crystal & space group & system & theory & average volume per atom [Å3/atom] & measured \\
\hline
ScAcTeO6 & P312, trigonal & - & optB88-vdW & 14.9 & - \\
ZrAu3NaTe4 & P-42m, tetragonal & - & r2SCAN+SOC & 30.4 & - \\
TaSr5Sb3O15 & P3m1, trigonal & - & GGA-PBEsol & 13.3 & - \\
Bi3Hg4Cs & P4/mmm, tetragonal & - & LAK & 38.4 & - \\
AlInSe3 & P61, hexagonal & - & r2SCAN+rVV10 & 26.6 & - \\
La2RuIr3Si4 & P-4m2 & - & r²SCAN & 17.7 & - \\
Zn3Ga2Se6 & C2 & - & HSE06 & 24.0 & - \\
zinc blende beryllium telluride & - & - & OFR2 & 22.4 & - \\
CsBO2 & R-3m & - & r2SCAN+rVV10 & 19.9 & CsBO2 (R-3c): volume 18.71 Å³/atom (diffraction) \\
Zn8Ir3 & C2/m, monoclinic & - & r²SCAN & 13.6 & - \\
B2 OsTi & - & - & rev-vdW-DF2 & 14.6 & volume 14.47 Å³/atom (diffraction) \\
Mg7Ga & Fm-3m & - & GGA-PBEsol & 21.5 & - \\
Al2La5Ge & I4/mcm, tetragonal & - & r²SCAN & 30.0 & - \\
rubidium hexaiodotellurate & Fm-3m, cubic & - & HSE06 & 46.0 & - \\
C13H10N4S5 & C2, monoclinic & at 2 GPa & PET-OMat-S+D3(BJ) (machine-learned potential) & 10.8 & - \\
RhSc4Mg3 & P4/mmm, tetragonal & - & SevenNet-l3i5 (machine-learned potential) & 21.9 & - \\